Formula; Symmetry; Case; Method; Remark; Static permittivity; experiment
Tl3Co(NO2)6; Fm-3; -; r2SCAN+U; -; 15.4; -
K2NiF4-type Sr2TiO4; -; -; DFT (r2SCAN); -; 59.7; static permittivity 37.4 (Ruddlesden-Popper n=1, ceramic, 300 K, dielectric measurement)
SiGeO4; Cc; +0.8% biaxial strain in the (001) plane; DFT (r2SCAN); -; 4.3; -
Cu1 F6 In1; R-3, rhombohedral; -; r2SCAN and HSE06; -; 6.2; -
As2 O6 Pd1; P-31m, trigonal; -; PBEsol+U; -; 11.6; -
F6 Ge1 Sr1; R-3m, rhombohedral; -; PBEsol+U; -; 12.4; -
ordered Y2Se0.5S2.5; P-1, triclinic; -; DFT (r2SCAN); -; 15.3; -
ordered Cs0.2K0.8Cl; Immm, orthorhombic; on the lattice of CsRb4Cl5; DFT-PBEsol; -; 9.6; -
O6 Sb2 W1; P-1, triclinic; -; DFT (r2SCAN); -; 38.5; -
Ca4 O19 P6; P-1, triclinic; -; DFT (r2SCAN); -; 8.1; -
Mg2 O7 Ta2; P-1, triclinic; -; DFT (r2SCAN); -; 16.1; -
B2 Ga1 Li3 O6; P-1, triclinic; -; DFT (r2SCAN); -; 6.3; -
Bi1 O4 P1; P2_1/m, monoclinic; -; DFT (r2SCAN); -; 22.5; -
2H-SiC; -; +4.5% shear strain between [11-20] and [1-100]; DFT-PBEsol; -; 10.7; unstrained SiC (6H, P63mc): static permittivity 9.7
Ag1 S2 Sc1; C2, monoclinic; -; DFT-PBEsol; -; 21.7; -
Ba2SrSn2O7; I4/mmm; -; DFT (r2SCAN); -; 24.1; -
Mo1 O6 Ti1 Zn1; Pbcn, orthorhombic; -; r2SCANh; -; 34.1; -
NaP4N7; C2/c; -; DFT (r2SCAN); -; 8.4; -
melilite-type Ba2MgSi2O7; -; -; DFT (r2SCAN); -; 7.8; Ba2MgSi2O7 (phase not stated): static permittivity 7.2 (ceramic, at microwave frequency)
Hf1 Mn1 O6 Sn1; P4_2nm, tetragonal; -; r2SCAN+U and HSE06; -; 17.9; -
Ca6 Se8 Zr1; Fm-3m, cubic; -; DFT (r2SCAN); -; 12.4; -
trigonal Se; P3_221, trigonal; -; B3LYP; it relaxed far from the starting structure; 4.2; static permittivity 8.5 (hexagonal, 300 K)
Na1 Nb1 S3; R-3, rhombohedral; -; DFT (r2SCAN); -; 22.2; -
La1 Mg1 Mn1 O6 Sn1; Pc, monoclinic; -; r2SCAN+U and HSE06; -; 18.2; -